DFT results

## B2 SmRh(100)/orthorhombic GaO<sub>2</sub>H(100) interface
r²SCAN+rVV10 results
remark: this method failed a lab check: work of separation
work of separation per unit area: 1.87 J/m^2

## Tl<sub>4</sub>Ga<sub>4</sub>Se<sub>7</sub>Te in #156
rev-vdW-DF2 results
average volume per atom: 28.6 Å3/atom

## C<sub>8</sub>H<sub>16</sub>N<sub>2</sub>O<sub>8</sub>S<sub>2</sub> in #14
r²SCAN+rVV10 results
absolute value of eQV_zz/h at the sulfur nucleus: 7.78 MHz
highest nuclear quadrupole resonance frequency of sulfur: 3.91 MHz

## SrNp4O12 in C2/m
r2SCAN meta-GGA results
total magnetic moment per atom: 0.24 μB/atom

## YCuS<sub>2</sub>(011) in #14
r2SCAN meta-GGA results
E<sub>surf</sub>: 0.63 J/m^2

## Sr<sub>2</sub>Ru<sub>0.733</sub>Rh<sub>0.267</sub>O<sub>4</sub> in #139, random mixed crystal
r2SCAN meta-GGA results
average Ru–O nearest-neighbor distance: 1.97 Å
average Rh–O nearest-neighbor distance: 2.02 Å

## Y<sub>2</sub>Fe<sub>6</sub>Ge<sub>3</sub> in #189
r2SCAN meta-GGA results
4p-projected electron count per Ge site in the occupied bands: 3.3
barycentre of the filled part of the Ge 4p band referenced to the Fermi energy: -3.05 eV

## W<sub>2</sub>VMoC<sub>4</sub> in #160
BEEF-vdW results
electronic DOS in a window of about ±0.2 eV centered on the Fermi energy: 0.584 states/eV per atom

## CaPdSn4 in P21/m
r2SCAN meta-GGA results
(ρλ)_max (worst transport axis): 21.3 ×10⁻¹⁶ Ω m²

## CaSnSe<sub>2</sub> in #166
r²SCAN+rVV10 results
shear modulus G: 32 GPa
Young's modulus: 79 GPa

## YScCu<sub>2</sub> in #123
r2SCAN meta-GGA results
average volume per atom: 18.8 Å3/atom

## Al<sub>4</sub>C<sub>2</sub>SeS in #82, V<sub>C</sub>, 2a site, fractional coordinates 0, 0, 0, growth limit where the defect forms most readily
r²SCAN with HSE06 band edges results
remark: further charges may be stable
formation energy with the Fermi level at midgap: 1.65 eV

## Fr<sub>2</sub>CrI<sub>4</sub> in #139
r²SCAN+U+rVV10 results
N(E<sub>F</sub>) with SOC: 0.11 per eV per atom

## ZnO<sub>2</sub> in #205
DSH results
remark: doubtful: the step to a band edge, which was taken from another method's bands, may not hold here
calculated E<sub>gap</sub>: 5.82 eV
experiment: ZnO2 (Pa-3): band gap 4.5 eV (nanostructure, optical measurement)

## Cu<sub>2</sub>C<sub>3</sub>N<sub>3</sub>H<sub>3</sub>I<sub>2</sub> in #36, conduction-band electrons
HSE06+SOC results
max. power factor/τ (T = 300 K): 6.7 ×10¹⁰ W/(m K² s)
max. power factor/τ (T = 600 K): 11 ×10¹⁰ W/(m K² s)
max. power factor/τ (T = 900 K): 11 ×10¹⁰ W/(m K² s)

## ZnIn<sub>4</sub>Ga<sub>3</sub> in #12
r2SCAN meta-GGA results
density of states at the Fermi level: 0.38 per eV per atom

## HfMnRuRh in F-43m
PET-OMat-S (machine-learned potential) results
average volume per atom: 15.5 Å3/atom

## Bi3B4Br5 in P1, (011) surface
r²SCAN+rVV10 results
remark: perhaps lowered by a distortion
E<sub>surf</sub>: 0.22 J/m^2

## SmCoB<sub>5</sub>O<sub>10</sub> in #14
r²SCAN+U results
shear modulus G: 76.7 GPa
Young's modulus: 199 GPa
ν: 0.30
D<sub>calc</sub>: 4.56 g cm⁻³
bulk modulus −V(∂P/∂V): 160 GPa
universal elastic anisotropy index: 0.77

## β-Ti<sub>3</sub>Au
DFT (PBEsol) results
electronic DOS in a window of about ±0.2 eV centered on the Fermi energy: 0.951 states/eV per atom

## CuZn<sub>2</sub>AlTe<sub>4</sub> in #82, carriers: electrons
PBEsol, with HSE06's band energies results
remark: not converged
electron mobility along the highest-mobility axis (full matrix elements): 1300 cm²/(V s)
basal-plane electron mobility (tetragonal, trigonal or hexagonal crystal): 1300 cm²/(V s)
μ<sub>e</sub> ∥ c in a uniaxial crystal: 1200 cm²/(V s)
μ<sub>w</sub> (n-type): 71 cm²/(V s)
electron transport lifetime τ<sub>tr</sub>: 110 fs

## C12H10Br2N2Zn in P-1
r²SCAN+rVV10 results
C44: 4.2 GPa
C55: 7.7 GPa
C66: 7.8 GPa
C14: -0.9 GPa
C15: -2.0 GPa
C16: -0.9 GPa

## CaNi<sub>4</sub>Si<sub>2</sub> in #140
r2SCAN meta-GGA results
ε<sub>2</sub>^inter(0.5 eV): 56
ε<sub>2</sub>^inter(0.75 eV): 48
ε<sub>2</sub>^inter(1 eV): 31
ε<sub>2</sub>^inter(1.25 eV): 22
ε<sub>2</sub>^inter(1.5 eV): 19
ε<sub>2</sub>^inter(2 eV): 9.8

## Eu2O2Se in P-3m1
SCAN+rVV10 results
total magnetic moment per atom: 2.40 μB/atom